* tetragonal Nb2Sr2O5 [P4/mmm]: r2SCAN average volume per atom 14.3 A^3/atom
* trigonal YLiSe2 [P-3m1]: HSE06 average volume per atom 23.2 A^3/atom
* rhombohedral AlGaP2 [R3m]: GFN1-xTB (tight binding) average volume per atom 21.9 A^3/atom
* triclinic C17H12BrF5N2 [P1]: r2SCAN+rVV10 average volume per atom 10.3 A^3/atom [observed: volume = 11.10 Å³/atom (293 K, diffraction)]
* Cs4Mg2Cd2Sb3As [Fmm2], at 1 GPa: PBEsol average volume per atom 32.6 A^3/atom
* β-silver cadmium iodide [I-42m]: HSE06 average volume per atom 40.0 A^3/atom
* orthorhombic PdCa3Ge3 [Cmcm]: r2SCAN average volume per atom 22.5 A^3/atom
* monoclinic C12H12Cl2CuN8O8 [C2/m]: r2SCAN+rVV10 average volume per atom 10.0 A^3/atom [observed: volume = 10.77 Å³/atom (296 K, diffraction)]
* monoclinic RhAuBr4 [C2/c]: r2SCAN+rVV10 average volume per atom 30.6 A^3/atom
* CeY3S6 [P21/m]: r2SCAN average volume per atom 23.9 A^3/atom
* Sc5FeCu4 [P4/mmm]: r2SCAN average volume per atom 16.9 A^3/atom
* trigonal Zr2SSe2Te [P3m1]: rVV10 average volume per atom 26.6 A^3/atom
* orthorhombic Ga2ZnCu [Cmcm], under biaxial strain of -2% in the (010) plane: PBEsol average volume per atom 14.8 A^3/atom
* rhombohedral In4Mg2CaBa [R-3m]: r2SCAN average volume per atom 29.5 A^3/atom
* monoclinic FeNiCl5 [C2/c]: r2SCAN+U+rVV10 average volume per atom 23.7 A^3/atom
* hexagonal NiCo3 [P-6m2], at p = 8 GPa: EAM (force field) average volume per atom 10.7 A^3/atom
* monoclinic CdZn2Mg3S3Se3 [Cm]: HSE06 average volume per atom 23.8 A^3/atom
* trigonal Nb4CuC2S4 [P3m1]: r2SCAN+rVV10 average volume per atom 15.2 A^3/atom
* MgMn3SeTe3 [C2]: PET-OMat-S (machine-learned potential) average volume per atom 31.1 A^3/atom
* tetragonal Ga2PdCaGe [I4mm]: r2SCAN average volume per atom 19.1 A^3/atom
* triclinic Al13Mo2 [P-1]: r2SCAN average volume per atom 15.9 A^3/atom
* Fe2Rh6Pt [C2/m]: r2SCAN average volume per atom 13.7 A^3/atom
* rhombohedral Mg2RbBO3Br2 [R32]: r2SCAN average volume per atom 24.2 A^3/atom
* CaCeBr6 [C2/m]: r2SCAN+rVV10 average volume per atom 34.2 A^3/atom